* α-Zr<sub>2</sub>N<sub>2</sub>S, biaxial ε<sub>∥</sub> = -1.5%, (0001) plane: PBEsol modulus of rigidity (Hill average) 86.81 GPa, aggregate Young's modulus Y (VRH) 225.3 GPa, elastic constant C<sub>11</sub> 315.0 GPa, elastic constant C<sub>12</sub> 172.3 GPa, elastic constant C<sub>13</sub> 110.1 GPa
* neodymium cobalt oxide (NdCoO<sub>3</sub>) (R-3c, #167): HSE06 (remark: 4f levels left out) theoretical band gap 2.84 eV
* half-Heusler yttrium platinum antimonide: PBEsol modulus of rigidity (Hill average) 53.15 GPa, aggregate Young's modulus Y (VRH) 137.4 GPa, elastic constant C<sub>11</sub> 179.8 GPa, elastic constant C<sub>12</sub> 75.79 GPa, elastic constant C<sub>44</sub> 53.94 GPa
* beryllium arsenide (Be<sub>3</sub>As<sub>2</sub>) (P4<sub>2</sub>/nmc, #137): diffusion Monte Carlo on cohesion (with LDA's fixed nodes, against r²SCAN) cohesive energy correction ΔE<sub>coh</sub> from diffusion quantum Monte Carlo -0.30 eV/atom
* GdPt<sub>2</sub>Ge<sub>2</sub> (P4/nmm, #129): r2SCAN D<sub>calc</sub> 12.37 g cm⁻³, energy above the convex hull of competing phases 15 meV atom⁻¹, cohesive energy E<sub>c</sub> 5.56 eV/atom, electronic density of states at the Fermi level N(E<sub>F</sub>) 0.48 per eV per atom
* RuIrSi2 (P4/mmm): r2SCAN theoretical band gap 0.00 eV
* Cu3Au-type AuAg<sub>3</sub>: PBE volume per atom 17.7 Å3/atom
* B<sub>2</sub>AsSb (P-4m2, #115): PET-OMat-S (machine-learned potential) volume per atom 16.2 Å3/atom
* zinc-blende beryllium selenide, P = 12 GPa: PBEsol (remark: without LO-TO splitting) highest-frequency Γ mode without LO–TO splitting 599 1/cm; vs experiment: BeSe (F-43m): highest zone-centre phonon 501 cm⁻¹ (film, Raman scattering)
* CeSiO4 (I41/amd): r²SCAN+U D<sub>calc</sub> 5.06 g cm⁻³, energy above the convex hull of competing phases 18 meV atom⁻¹
* MgCdSn<sub>2</sub>Se<sub>4</sub> (Cmmm, #65), substitutional Cl on the Se site (next to 1 Cd, 1 Mg and 4 Sn), 6.25% Cl doping: PBE electronic density of states near the Fermi level (within about 0.4 eV) 0.125 states/eV per atom
* NaCaPt<sub>2</sub>P<sub>2</sub> (Imm2, #44): PBEsol Allen–Dynes logarithmic average frequency 12.6 meV, London penetration depth λ<sub>L</sub> in the clean limit 66 nm, intrinsic coherence length ξ<sub>0</sub> 72 nm, relative spread of the superconducting gap Δ<sub>k</sub> across the Fermi surface 25 %, λ⟨ω²⟩ 268 meV²
* BaAl<sub>2</sub>Te<sub>4</sub> (I422, #97): r²SCAN+rVV10 effective electron mass m<sub>n</sub>* in the direction of lowest mass 0.31 m₀, heaviest principal electron mass 0.34 m₀, DOS effective mass of electrons m<sub>de</sub> 0.32 m₀, energy of the next band above the CBM at the same k-point, relative to the CBM 1.33 eV, smallest splitting between the lowest and next conduction bands near the conduction band minimum 1.25 eV, effective hole mass m<sub>h</sub>* along the direction of smallest mass 0.43 m₀
* wurtzite ZnS (P63mc), -3% biaxial strain in the (11-20) plane: Stillinger-Weber (force field) volume per atom 19.3 Å3/atom; vs experiment: unstrained ZnS (P63mc): volume 19.81 Å³/atom (diffraction)
* KI<sub>2</sub>Cl (P2/m, #10): r²SCAN+rVV10 volume per atom 39.9 Å3/atom
* Li<sub>11</sub>Pd<sub>2</sub>Pt<sub>3</sub> (Pm-3m, #221): r2SCAN D<sub>calc</sub> 6.69 g cm⁻³, energy above the convex hull of competing phases 45 meV atom⁻¹, cohesive energy E<sub>c</sub> 3.06 eV/atom, electronic density of states at the Fermi level N(E<sub>F</sub>) 0.27 per eV per atom
* ScGaPAs (R3m, #160): PBEsol volume per atom 24.1 Å3/atom
* VB3C (Pmn21), no spin: r2SCAN elastic shear modulus 234 GPa, Young's modulus 556 GPa
* GdOs4Sb12 (Im-3): r2SCAN (remark: the magnetic order is undecided) largest atom-resolved magnetic moment 7.09 μ_B, saturation magnetization 0.19 T, magnitude of the spin polarization at the Fermi level 26 %
* columbium carbide (NbC) (R-3m, #166): PBEsol Allen–Dynes logarithmic average frequency 29.2 meV, London penetration depth λ<sub>L</sub> in the clean limit 68 nm, intrinsic coherence length ξ<sub>0</sub> 11 nm, relative spread of the superconducting gap Δ<sub>k</sub> across the Fermi surface 17 %, λ⟨ω²⟩ 1667 meV²
* TaOsSi (Ima2, #46): PBE D<sub>calc</sub> 14.79 g cm⁻³, energy above the convex hull of competing phases 31 meV atom⁻¹, cohesive energy E<sub>c</sub> 7.55 eV/atom, electronic density of states at the Fermi level N(E<sub>F</sub>) 0.48 per eV per atom
* KAgHgS2 (I-4m2): HSE06 theoretical smallest valence-to-conduction band separation at the same k-point 1.21 eV
* InAlN<sub>2</sub> (P3m1, #156), biaxial ε<sub>∥</sub> = -1.6%, (0001) plane: PBEsol volume per atom 12.6 Å3/atom
* PbSnTe<sub>2</sub> (R-3m, #166), neutral Sn on the Te site, supercell size: 28 atoms, reference: pure elements: PET-OMat-S (machine-learned potential) E<sub>f</sub> 1.53 eV